Simulation summary

With r²SCAN, we obtain for α-lithamide (space group I-4) a quadrupole resonance frequency of ⁷Li of 0.068 MHz and a quadrupole coupling of ⁷Li of 0.136 MHz.

Calculations on YScCo4Ge2Si2 (space group P4/mmm) with r2SCAN, from the optical spectrum yield a plasma energy of the free electrons of 3.72 eV.

With r²SCAN, we obtain for V2OsBe3 (space group P6_3/mmc) a density of 7.98 g/cm³, a cohesive energy of 5.04 eV/atom and a states at Fermi level of 0.72 per eV per atom.

With r2SCAN+rVV10, we obtain for AuF3 (space group P6122) a density of 7.11 g/cm³, an energy above competing phases of -52 meV/atom and a cohesive energy of 2.77 eV/atom. Experimentally, it has a density of 6.75 g/cm³ (hexagonal, 298 K).

Calculations on the (100) surface of AlGa2PAs2 (space group Imm2) (8.0 Å film) with PBE yield a surface energy of 0.66 J/m².

Calculations on lithium cobalt arsenate (space group P2_1/c) with HSE06 yield a computed least direct gap of 4.12 eV and a density of 4.45 g/cm³.

With PBEsol, we obtain for rock-salt TiN (space group Fm-3m) a volume of 9.3 Å³ per atom. In the lab, it shows a volume of 9.49 Å³/atom (diffraction).

With PBE, we obtain for Li2LaCuAs2 (space group C2/m) a density of 5.33 g/cm³, an energy above competing phases of 55 meV/atom, a cohesive energy of 3.64 eV/atom and a states at Fermi level of 0.04 per eV per atom.

Calculations on the (010) surface of CoNiGeSi (space group Pmn21) (5.3 Å film) with optB86b-vdW (remark: doubtful: it includes the strain energy of another functional's geometry) yield a surface energy of 2.27 J/m².

Calculations on cubic Na3PSe4 (space group I-43m) with r2SCAN+rVV10 (remark: without LO-TO splitting) yield a highest zone-center phonon of 411 cm⁻¹.

Calculations on Gd2AlGe2 (space group Immm) with r²SCAN yield a density of 7.43 g/cm³, an energy above competing phases of 10 meV/atom, a cohesive energy of 4.66 eV/atom and a states at Fermi level of 0.31 per eV per atom.

With PBEsol, we obtain for CsHgSb (space group P6_3/mmc) a magnetic moment of 0.00 μB per atom.